First-principles data

Q: What does r2SCAN give for LiGdCu8Sb6F48 in Fm-3m?
A: The volume is 16.4 Å3/atom.

Task: estimate the r2SCAN result for CoTi2Se4 in C2/m (remark: doubtful).
Answer: volume 19.1 Å3/atom

When C6H7N3OS (P21/c) is measured, the volume is 9.96 Å³/atom (294 K, diffraction).
Q: What does r2SCAN+D3(BJ) give for C6H7N3OS in P21/c?
A: The volume is 10.3 Å3/atom.

Task: estimate the r2SCAN result for Ni3BeB2 in Fmm2.
Answer: volume 8.2 Å3/atom